DFT results

1. CdI2-type SiS2 [#164], shear strain of +6.75% between the [0001] and [1-100] directions: r2SCAN+D3(BJ) calculated lowest direct bandgap 2.239 eV
2. trigonal SbGaSO6 [#149]: r2SCAN0 calculated lowest direct bandgap 3.583 eV
3. Mg6SSe5 [C2/m], (010) surface, 5.7 Å film: optB86b-vdW calculated lowest direct bandgap 0.258 eV
4. triclinic Cu2Ga4S6IBr [#1], at a pressure of 6 GPa: HSE06 calculated lowest direct bandgap 2.411 eV
5. Sc2O2S [P63/mmc]: sX-LDA calculated lowest direct bandgap 3.408 eV
6. orthorhombic Mg2Hg2SSeTe2 [#35], using the Cd2Hg2SSeTe2 cell parameters: HSE06 calculated lowest direct bandgap 1.132 eV
7. cubic barium aluminum niobium oxide (Ba2AlNbO6) [#225]: GW (G₀W₀@HSE06) calculated lowest direct bandgap 5.162 eV
8. trigonal gold silver chloride (AuAgCl6) [#149], at a pressure of 0.5 GPa: r2SCAN calculated lowest direct bandgap 0.311 eV
9. 2H-GaS, shear strain of +1.12% between the [1-100] and [11-20] directions: PBE0-1/3 calculated lowest direct bandgap 4.083 eV [observed: unstrained GaS (P63/mmc): smallest direct gap 2.8 eV (298 K, approximate one-photon absorption edge)]
10. cubic sodium silver telluride (NaAgTe) [#216]: PBEsol calculated lowest direct bandgap 0.447 eV
11. monoclinic magnesium silver gallium selenide (MgAgGaSe3) [#8]: HISS calculated lowest direct bandgap 1.722 eV
12. trigonal KAsSeO6 [#149], (11-20)-oriented surface, film thickness 4.8 Å: HSE06 calculated lowest direct bandgap 4.773 eV
13. tetragonal rubidium copper tungsten oxide (RbCuWO4) [#82], (001) plane strained biaxially by +1.5%: HSE06 calculated lowest direct bandgap 3.518 eV, energy relative to the unstrained structure 0.738 meV/atom, average in-plane stress (tensile positive) 0.566 GPa
14. trigonal CaH2CdO2Cl2 [#156]: r2SCAN calculated lowest direct bandgap 3.974 eV
15. rhombohedral magnesium mercury zinc telluride (MgHg2Zn2Te5) [#160], (11-20)-oriented surface, film thickness 6.7 Å: HISS calculated lowest direct bandgap 2.329 eV
16. monoclinic ZnTeO4 [#13], +3.6% (010) biaxial strain, out-of-plane dimension fixed: DD-PBE0+SOC calculated lowest direct bandgap 3.137 eV
17. Ag3Te [I4/mmm], (100) surface, 4.3 Å film: HSE06 calculated lowest direct bandgap 0.705 eV
18. AgAl2AsSe2 [I-4m2]: LC-ωPBE calculated lowest direct bandgap 6.751 eV
19. Rb2SnSe2O8 [R-3m]: DSH calculated lowest direct bandgap 6.399 eV
20. B2 SrTe, at a pressure of 2 GPa: M06-SX calculated lowest direct bandgap 0.989 eV, hole conductivity effective mass (directional harmonic mean) 0.260 m_e, median optical transition energy E_med 5.599 eV [observed: SrTe (Fm-3m) at ambient pressure: smallest direct gap 3.6 eV (optical spectroscopy)]
21. hexagonal Zr2N2Se [#194], at a pressure of 12 GPa: HISS calculated lowest direct bandgap 3.034 eV
22. cubic BeTiIrGa intermetallic [#216]: HLE16 calculated lowest direct bandgap 0.951 eV
23. tetragonal calcium gallium niobium oxide (Ca2GaNbO6) [#87]: DD-RSH-CAM+SOC calculated lowest direct bandgap 6.636 eV
24. rhombohedral silver gallium sulfide (AgGaS2) [#166]: HISS+SOC calculated lowest direct bandgap 1.237 eV [observed: AgGaS2 (chalcopyrite, I-42d): band gap 2.69 eV (300 K, direct)]